Computed values

* Pr3Co11B4 in P6/mmm: GGA-PBE (remark: 4f moments left out) net moment 0.41 μB/atom; vs experiment: saturation moment per atom 0.6428 μB (magnetisation)
* MnLiAs in P4/nmm, tetragonal: r2SCAN meta-GGA density 4.35 g/cm³, cohesive energy 3.27 eV/atom; vs experiment: density 4.02 g/cm³ (LiMnP type, measured density)
* Al<sub>2</sub>NP in P-4m2, tetragonal: GGA-PBE density of states within about 0.2 eV of the Fermi level 0.091 states/eV per atom
* SnHfS<sub>2</sub>Se<sub>2</sub> in P3m1, trigonal, V<sub>Sn</sub><sup>0</sup>, 24-atom simulation cell, with respect to the elemental phases: GGA-PBE (remark: doubtful: it includes the strain energy of another functional's geometry) defect formation energy 2.50 eV
* TaNa<sub>3</sub>Te<sub>4</sub> in I-43m, cubic: r2SCAN+rVV10 net moment 0.00 μB/atom
* dimagnesium silicate (Mg<sub>2</sub>SiO<sub>4</sub>) in Fd-3m, cubic, under uniaxial strain of +2.4% in the [001] direction: PET-OMAD-S (machine-learned potential) mean lattice thermal conductivity at 300 K 25.70 W/(m K), lattice thermal conductivity across the c axis at 300 K 27.44 W/(m K), lattice thermal conductivity along the c axis at 300 K 22.24 W/(m K), mean lattice thermal conductivity at 300 K with a single isotope of each element 26.36 W/(m K); vs experiment: unstrained Mg2SiO4 (forsterite, Pnma): thermal conductivity 3 W/(m K) (ceramic, 298 K), thermal conductivity 5.06 W/(m K) (293 K)
* AlFe<sub>3</sub>Co<sub>2</sub>O<sub>8</sub> in R3m, rhombohedral: r2SCAN+U density 5.00 g/cm³, energy above competing phases 60 meV/atom
* Sc<sub>2</sub>Ca in I4/mmm, tetragonal: r2SCAN meta-GGA net moment 0.00 μB/atom
* Ta2O5 in Cmmm, +2.4% biaxial strain in the (010) plane, other dimensions held: PBE0@PBE calculated smallest direct gap 4.907 eV; vs experiment: unstrained Ta2O5 (Amm2): band gap 4.0 eV (powder, diffuse reflectance)
* SCl<sub>2</sub>Br<sub>2</sub> in Pmmn, orthorhombic: DD-r2SCANH with spin-orbit coupling calculated band gap 2.13 eV
* Mn<sub>2</sub>YGe<sub>2</sub> in I4/mmm, tetragonal: r2SCAN meta-GGA density 6.32 g/cm³, cohesive energy 4.25 eV/atom, states at Fermi level 0.55 per eV per atom; vs experiment: density 6.63 g/cm³ (ThCr2Si2 type, powder, 293 K, from lattice constants, neutron diffraction)
* TiVCl4 in P2/m: r2SCAN+U+rVV10 energy of formation -1.73 eV/atom